Simulation summary

With DFT-r2SCAN, we obtain for Ta4Al5 (I4/mmm) an E_hull of 56 meV atom⁻¹, an atomisation energy per atom of 5.81 eV per atom, an electronic density of states at the Fermi level N(EF) of 0.34 per eV per atom, a band value of the electronic specific heat coefficient of 7.20 mJ/(mol K²), a ρ_calc of 9.71 g/cm^3 and an E_form (SOC) of -0.286 eV per atom.
Calculations on Ga5Ge2 (C2/m) with PET-MAD, harmonic, on a structure that the potential relaxed and DFT didn't yield an upper edge divided by lower edge of the lowest-frequency gap in the phonon spectrum computed with a machine-learning force field (1 without a gap) of 1.07, a zero-point energy from a machine-learned potential of 29.1 meV atom⁻¹ and a vibrational contribution to the entropy at T = 298 K (ML potential) of 253.4 J/(mol K).
With DFT-r2SCAN, we obtain for Rh12GaB6 (Im-3) an E_hull of 33 meV atom⁻¹, an atomisation energy per atom of 5.88 eV per atom, an electronic density of states at the Fermi level N(EF) of 0.66 per eV per atom, a band value of the electronic specific heat coefficient of 29.4 mJ/(mol K²) and a ρ_calc of 10.44 g/cm^3.
When Nb0.75Sb0.25 (alloy, Pm-3n) at ambient pressure is measured, the heat capacity is 24.45 J/(mol K) (300 K, heat-pulse calorimetry). Calculations on Cr3Si-type Nb3Sb (under an applied pressure of 4 GPa) with DFT-r2SCAN yield a minimum optical phonon frequency ω_min at the Γ point (imaginary modes negative) of 116.9 cm⁻¹, a coefficient of linear expansion at room temperature averaged over the three principal axes of 6.161 ppm/°C, a thermodynamic Grüneisen parameter γth at room temperature of 1.674, a heat capacity at room temperature under constant pressure of 95.88 J/(mol K) and an entropy at 298.15 K of 123.44 J/(mol K).
With r²SCAN+rVV10, we obtain for RhSnTe4 (C2/m) an E_hull of 50 meV atom⁻¹, an atomisation energy per atom of 3.52 eV per atom, an electronic density of states at the Fermi level N(EF) of 0.47 per eV per atom, a band value of the electronic specific heat coefficient of 6.72 mJ/(mol K²), a ρ_calc of 7.20 g/cm^3 and an E_form (SOC) of -0.303 eV per atom.
With DFT-r2SCAN, we obtain for TiRhPdZn (F-43m) an E_hull of 55 meV atom⁻¹, an atomisation energy per atom of 4.61 eV per atom, an electronic density of states at the Fermi level N(EF) of 0.78 per eV per atom, a band value of the electronic specific heat coefficient of 7.32 mJ/(mol K²) and a ρ_calc of 9.39 g/cm^3.
With DFT-PBEsol, we obtain for Mg2LaAs2 (P-3m1) a minimum optical phonon frequency ω_min at the Γ point (imaginary modes negative) of 118.8 cm⁻¹, a coefficient of linear expansion at room temperature averaged over the three principal axes of 12.06 ppm/°C, a thermodynamic Grüneisen parameter γth at room temperature of 1.443, a heat capacity at room temperature under constant pressure of 119.95 J/(mol K) and an entropy at 298.15 K of 168.50 J/(mol K).
With DFT-r2SCAN, we obtain for HfCd2In (P4/mmm) an E_hull of 0.0 meV atom⁻¹, an atomisation energy per atom of 2.87 eV per atom, an electronic density of states at the Fermi level N(EF) of 0.31 per eV per atom, a band value of the electronic specific heat coefficient of 2.96 mJ/(mol K²), a ρ_calc of 10.29 g/cm^3 and an E_form (SOC) of -0.143 eV per atom.
With PBEsol+DMFT, we obtain for NiSiP2 (P-4m2) (-0.5% biaxial strain in the (001) plane) a γ of 4.452 mJ/(mol K²).
Calculations on Ta3B2 (P4/mbm) with PET-OMAD-S (machine-learned potential) yield a minimum optical phonon frequency ω_min at the Γ point (imaginary modes negative) of 142.8 cm⁻¹, a coefficient of linear expansion at room temperature averaged over the three principal axes of 5.830 ppm/°C, a thermodynamic Grüneisen parameter γth at room temperature of 1.590, a heat capacity at room temperature under constant pressure of 102.30 J/(mol K) and an entropy at 298.15 K of 113.95 J/(mol K).
With r²SCAN+rVV10, we obtain for gallium oxychloride (GaOCl) (Pmmn) a vibrational entropy S_vib at T = 50 K of 5.1 J/(mol K), a vibrational entropy S_vib at T = 100 K of 18.6 J/(mol K), a vibrational entropy S_vib at T = 200 K of 46.8 J/(mol K), a vibrational entropy S_vib at T = 298 K of 69.6 J/(mol K), a vibrational entropy S_vib at T = 600 K of 116.7 J/(mol K) and a vibrational entropy S_vib at T = 1000 K of 153.6 J/(mol K).
With PBEsol+DMFT, we obtain for Y6NiGe2 (P-62m) (-2% equibiaxial strain in (10-10)) a γ of 27.783 mJ/(mol K²).
With DFT-r2SCAN, we obtain for BaCoIrGe2 (I-4m2) an E_hull of 40 meV atom⁻¹, an atomisation energy per atom of 4.83 eV per atom, an electronic density of states at the Fermi level N(EF) of 0.26 per eV per atom, a band value of the electronic specific heat coefficient of 3.05 mJ/(mol K²), a ρ_calc of 8.59 g/cm^3 and an E_form (SOC) of -0.492 eV per atom.
With PBEsol+DMFT, we obtain for RuCoAl2 (P4/mmm) (using the FeCoAl2 cell parameters) a γ of 3.924 mJ/(mol K²).
Calculations on ZnBeO2 (I-42d) with r²SCAN, harmonic, at constant volume yield an isochoric heat capacity at 298 K from r2SCAN harmonic lattice dynamics of 65.6 J/(mol K).
Calculations on CaMg2BiAs (P3m1) with DFT-r2SCAN yield an entropy at 298.15 K of 175.10 J/(mol K).